DFT results

At the r2SCAN+rVV10 level, AgSn$_3$Te$_4$ (space group P2/c) shows a DOS at the Fermi level of 0.43 per eV per atom. At the r2SCAN+rVV10 with HSE06 band edges level, $\mathrm{V_{Mg}}$ in CuMgInTe$_3$ (space group Cm) (remark: further charges may be stable) shows a N$_{unpaired}$ (q = -1) of 1 and a N$_{unpaired}$ (q = -2) of 0.00. According to HSE06, $\mathrm{V_{Sn}}$ in kesterite Ag$_2$ZnSnTe$_4$ (remark: further charges may be stable) has a (2+/0) CTL above the VBM of 0.26 eV, a (2+/0) CTL below the CBM of 0.62 eV, a (0/2-) CTL above the VBM of 0.78 eV and a (0/2-) CTL below the CBM of 0.10 eV. At the r2SCAN + spin-orbit coupling level, C9H9Cl2NO (space group P-1) shows a r2SCAN E$_g$ w/ SOC of 3.34 eV. According to LC-ωPBE, Ag$_2$GeS$_3$ (space group Cmc2$_1$) (-3.6% uniaxial strain along [010]) has a calculated bandgap energy of 6.88 eV. When unstrained Ag2GeS3 (Cmc21) is measured, the band gap is 1.98 eV (optical absorption edge). At the r2SCAN's bands fitted to HSE06's (without spin-orbit coupling) level, BeSnSb2 (space group I-42d) (temperature: 900, bands: hse06, carriers: holes, doping: 19) shows an E$_g$ (HSE06) of the input bands of 0.47 eV. At the r²SCAN level, a (110)-oriented surface of TaNi$_4$Pd (space group F$\bar{4}$3m) (outermost layer a half-occupied layer of Ni, subsurface TaNi$_2$Pd) shows an E$_{vac}$ − E$_F$ of 4.36 eV. According to PBEsol, CuGa4MnSe8 (space group R3m) (+4.5% biaxial strain in the (0001) plane, other dimensions held) has a calculated bandgap energy of 0.00 eV. According to r²SCAN, W3CoB3 (space group Cmcm) (remark: metallic, and in good metals electrons carry most of the heat) has a Pugh's ductility index (B/G) of 1.62, a longitudinal acoustic velocity of 6.64 km/s, a shear-wave speed c$_s$ of 3.86 km/s, a mean sound speed of 4.28 km/s, a T$_{Debye}$ of 588 K and a minimal lattice thermal conductivity (k$_{min}$) of 1.7 W/(m K). According to HSE06, C$_{10}$H$_{24}$N$_2$NiO$_6$ (space group C2) has a max. atomic spin moment m$_s$ of 1.742 μ_B. At the HSE06 level, RbS3 (space group P-1) shows a calculated lowest direct bandgap of 1.50 eV and a calculated band gap with SOC of 1.48 eV. At the r2SCAN+U level, Sc$_3$VO$_6$ (space group R$\bar{3}$) shows a one-dimensional rms displacement of Sc atoms at 0 K of 0.040 angstrom, a one-dimensional rms displacement of V atoms at 0 K of 0.037 angstrom and a one-dimensional rms displacement of O atoms at 0 K of 0.055 angstrom. At the r²SCAN level, monoclinic BaBiO3 (space group C2/m) shows a Tr(ε$_∞$)/3 of 8.43. In the lab, it shows an electronic permittivity of 5 (fit of reflectivity spectra). At the WC level, VMo$_2$ (space group P2$_1$/m) shows a volume per atom of 14.7 Å³ per atom. At the optB86b-vdW level, ZnCN$_2$ (space group I$\bar{4}$2d) shows a volume per atom of 13.1 Å³ per atom. Experiment gives it a volume of 13.16 Å³/atom (293 K, diffraction). According to r²SCAN, cubic Li$_2$S has a ΔE$_{hull}$ of 0.0 meV atom⁻¹, a cohesive energy of 3.55 eV atom⁻¹ and a ρ$_{calc}$ of 1.66 g/cm3. In the lab, it shows a cohesive energy of 3.59 eV per atom (heats of formation) and a density of 1.66 g/cm³ (given as specific gravity). According to r2SCAN+U, Ba$_2$La$_2$CoTe$_2$O$_{12}$ (space group R$\bar{3}$) has a conduction-band effective mass of 0.92 mₑ. At the HSE06 level, $\mathrm{Ta_{Ge}}$ in amorphous O-Ge (33.3 at.% Ge, balance O) (mean over sites) (remark: this method missed its lab check; a learned potential made the glass; only 2 of 6 sites gave a value) shows a vertical transition level (0 → +1) relative to the valence band maximum of 3.65 eV, a 0 → +1 charge transition level below the conduction band bottom, atoms fixed in the relaxed structure of charge state 0 of 1.65 eV, a vertical transition level (-1 → 0) relative to the valence band maximum of 1.76 eV and a -1 → 0 charge transition level below the conduction band bottom, atoms fixed in the relaxed structure of charge state -1 of 3.54 eV. According to r2SCAN+rVV10, Cs$_2$BeTiTe$_4$ (space group Fddd) has an EFG V$_{zz}$ (Te) of 14.8 ×10²¹ V/m² and an EFG asymmetry parameter η at the Te site of 0.11. At the r2SCAN+rVV10 level, TiSe(10$\bar{1}$0)/bcc W(110), lattice match 4 shows an interface separation energy of 2.78 J/m^2, a shortest nearest-neighbour distance across the interface of 2.48 angstrom and a work function of the film minus that of the substrate of -1.05 eV. According to r²SCAN, TlMnCrS$_3$ (space group P2$_1$/m) has an electron DOS effective mass of 2.3 mₑ, an effective density of states in the conduction band at 300 K of 8.6e+19 per cm³, a ΔE to next CB (same spin) of 0.00 eV, a hole effective mass of 1.4 mₑ, a hole DOS mass m$_{dh}$ of 3.6 mₑ and a valence band effective density of states N$_v$ at 300 K of 1.7e+20 per cm³. At the r2SCAN+rVV10 level, a (001)-oriented surface of CrSnSe$_3$ (space group P2$_1$/m) (outermost layer Se, subsurface Se and Sn) shows an E$_{vac}$ − E$_F$ of 5.44 eV. At the r²SCAN level, EuCu4Al8 (space group I4/mmm) shows a DOS at the Fermi level of 0.22 per eV per atom. At the r²SCAN level, juangodoyite Na2Cu(CO3)2 (space group P21/c) (remark: the magnetic order is undecided) shows a maximum on-site magnetic moment of 0.66 μ_B, a net magnetization of 0.09 T and a ferromagnetic stabilization energy relative to the lowest competing magnetic order of 0.0 meV per magnetic atom.